First-principles data

| crystal | symmetry | case | functional | remark | highest zone-center phonon [cm⁻¹] | observed |
|---|---|---|---|---|---|---|
| β-CaP₂O₆ | - | - | r2SCAN | without LO-TO splitting | 1313 | - |
| VTiC | I-4m2 | - | MACE-MPA-0 (machine-learned potential) | without LO-TO splitting | 661 | - |
| kesterite Cu2ZnGeS4 | I-4 | -3% biaxial strain in the (110) plane | MACE-MPA-0+D3(BJ) (machine-learned potential) | without LO-TO splitting | 383 | - |
| Hg₂Cd₄STe₅ | P3m1 | +2% biaxial strain in the (0001) plane, other dimensions held | Stillinger-Weber (force field) | without LO-TO splitting | 297 | - |
| In₃LiP₂Te₂ | P-4m2 | - | LDA | without LO-TO splitting | 378 | - |
| GaInSc₃N₅ | Imm2 | - | PET-OMAD-S (machine-learned potential) | without LO-TO splitting | 640 | - |
| SnCaS₂ | P4/nmm | - | PBEsol | without LO-TO splitting | 256 | - |
| TiZr₄C₅ | I4/mmm | - | PET-OMat-S (machine-learned potential) | without LO-TO splitting | 689 | - |
| Sn₄HfS₆Se₄ | P3m1 | +1.5% biaxial strain in the (0001) plane | r²SCAN+D3(BJ) | without LO-TO splitting | 341 | - |
| Rh₃AgCa₂O₈ | R3m | - | r2SCAN | without LO-TO splitting | 615 | - |
| Li₂TeO₄ | P4₁22 | - | r2SCAN | without LO-TO splitting | 787 | - |
| InAlAsSb | Pmmn | - | PBEsol | without LO-TO splitting | 229 | - |
| MoNbS₃Se | P3m1 | +0.75% uniaxial strain along [11-20] | rVV10 | without LO-TO splitting | 396 | - |
| In₃Ni₂ | P-3m1 | - | r2SCAN | without LO-TO splitting | 213 | - |
| Al₃Ga₂InAs₄Sb₂ | Cm | - | PET-OMAD-S (machine-learned potential) | without LO-TO splitting | 345 | - |
| HfSi₃C₄ | Amm2 | - | PET-OMAD-S (machine-learned potential) | without LO-TO splitting | 842 | - |
| InN | P-6m2 | - | PET-OMat-S (machine-learned potential) | without LO-TO splitting | 279 | InN (F-43m): highest zone-centre phonon 457 cm⁻¹ (film, Raman scattering) |
| TiZnO₃ | Cmc2₁ | +3% uniaxial strain along [010] | r2SCAN | without LO-TO splitting | 764 | - |
| CaAg₂SiSSe₃ | Cm | - | PBEsol | without LO-TO splitting | 486 | - |
| PbO | P6₃/mmc | - | PBEsol | without LO-TO splitting | 369 | - |
| AlZrCo₂ | Fm-3m | - | r2SCAN | without LO-TO splitting | 318 | - |
| SiSe₂ | Pa-3 | - | HSE06 | without LO-TO splitting | 339 | SiSe2 (bulk chain structure of edge-sharing tetrahedra, Ibam): highest zone-centre phonon 515 cm⁻¹ (Raman) |
| TlCs₂Cl₃ | Immm | - | HSE06 | without LO-TO splitting | 122 | - |
| NbHfCo₄Si₄ | Cmmm | +2.4% uniaxial strain along [100] | HSE06 | without LO-TO splitting | 541 | - |
| AlCuBr₄ | I-4 | - | SOGGA | without LO-TO splitting | 381 | - |
| Ti4N2PAs | P-6m2 | - | MACE-MPA-0 (machine-learned potential) | without LO-TO splitting | 498 | - |
| SnAgSeF | P4/nmm | - | r2SCAN | has imaginary modes; without LO-TO splitting | 242 | - |
| Cu₂AgAsTe₄ | I-42m | -1.6% biaxial strain in the (001) plane | PBEsol | without LO-TO splitting | 196 | - |
| Ca3MgS4 | P4/mmm | - | r2SCAN | without LO-TO splitting | 339 | - |
| PbHfSe₃Te | P3m1 | +2.4% biaxial strain in the (0001) plane | r²SCAN+D3(BJ) | without LO-TO splitting | 194 | - |
| NiRhCaSi₂ | I-4m2 | -1.2% uniaxial strain along [110] | SevenNet-l3i5 (machine-learned potential) | without LO-TO splitting | 350 | - |
| NaF₃ | R-3m | - | SevenNet-l3i5 (machine-learned potential) | without LO-TO splitting | 646 | - |